Simulation summary

TaNb4Sb2 (I4/mmm) was studied in r²SCAN+rVV10, where its compression modulus equals 81 GPa.
Within r²SCAN+U, SrMo2P3O12 (P-1, triclinic) is found to have a compression modulus of 56 GPa.
Within DFT (r2SCAN), Sn3MgBa2 (Cm, monoclinic) is found to have a compression modulus of 32 GPa.
Cd8Pt4Ca3 (Fm-3m, cubic) was studied in DFT (r2SCAN), where its compression modulus equals 87 GPa.
Au2Ho7Te2 (C2/m, monoclinic) was studied in DFT (r2SCAN), where its compression modulus equals 66 GPa.
ordered Mg0.5Hg0.5Te (R3m, rhombohedral) was studied in r²SCAN+rVV10, where its compression modulus equals 41 GPa.
Within DFT (r2SCAN), RhRuLa2P2O2 (P-4m2, tetragonal) is found to have a compression modulus of 116 GPa.
Within r²SCAN+rVV10, C18H10Cl2N2O2 (P-1, triclinic) is found to have a compression modulus of 18 GPa.
Within DFT (r2SCAN), Ir3Te4Se2 (C2/m, monoclinic) is found to have a compression modulus of 102 GPa.
CoPd5Si3 (Amm2) was studied in DFT (PBEsol), where its compression modulus equals 192 GPa.
Within DFT (PBEsol), GaNiFe2 inverse Heusler alloy is found to have a compression modulus of 200 GPa.
Within DFT (PBEsol), BaSrNiMoO6 (F-43m) is found to have a compression modulus of 153 GPa.
C8H2I3NO4Pb (P31, trigonal) was studied in r²SCAN+rVV10, where its compression modulus equals 25 GPa.
C8H8Cl2CuN4O8 (C2/c, monoclinic) was studied in r²SCAN+rVV10, where its compression modulus equals 30 GPa.
Within DFT (r2SCAN), Zr2IrZn (Amm2) is found to have a compression modulus of 150 GPa.
Within MACE-MPA-0 (machine-learned potential), ordered Zr2Al0.75In0.25 (Imm2, orthorhombic) is found to have a compression modulus of 106 GPa.
Within DFT (PBEsol), ZrScP2 (P4/mmm, tetragonal) is found to have a compression modulus of 127 GPa.
Within r²SCAN+U, WRuO4 (I41md, tetragonal) is found to have a compression modulus of 263 GPa.
Within PET-OMat-S (machine-learned potential), Ba2AlSiP (P21/m) is found to have a compression modulus of 27 GPa.
LaCuGa2 (Cmmm) was studied in DFT (r2SCAN), where its compression modulus equals 83 GPa.
RhNi2Sc (P4/mmm, tetragonal) was studied in DFT (r2SCAN), where its compression modulus equals 169 GPa.
Ca2SrF6 (P-31m, trigonal) was studied in DFT-LDA, where its compression modulus equals 60 GPa.
Experiment gives Bi (R-3m) a bulk modulus of 33 GPa (298 K). Within DFT (r2SCAN), rhombohedral Bi (R-3m) is found to have a compression modulus of 29 GPa.
Ag2SbTe (P-6m2, hexagonal) was studied in r²SCAN+rVV10, where its compression modulus equals 75 GPa.
ScCdSbTe (R3m, rhombohedral) was studied in PET-OMat-S (machine-learned potential), where its compression modulus equals 37 GPa.
Sn2AgSe3 (C2/m, monoclinic) (C2/m order) was studied in MACE-MPA-0 (machine-learned potential), where its compression modulus equals 52 GPa.
BiAg4Sr (F-43m, cubic) was studied in DFT (r2SCAN), where its compression modulus equals 66 GPa.
Mg7Ca (P-6m2, hexagonal) was studied in DFT (r2SCAN), where its compression modulus equals 34 GPa.
Zn2Ba3 (P4/mmm, tetragonal) was studied in DFT (r2SCAN), where its compression modulus equals 17 GPa.
In experiments on CrYO4 (zircon, I41/amd), the bulk modulus is 136 GPa (powder, 300 K, high-pressure XRD). CrYO4 (I4122, tetragonal) was studied in r²SCAN+U, where its compression modulus equals 138 GPa.
Zn2Zr2Mg (P4/mbm, tetragonal) was studied in DFT (r2SCAN), where its compression modulus equals 97 GPa.
Within PBEsol+D3(BJ), antiperovskite Na3SeH is found to have a compression modulus of 34 GPa.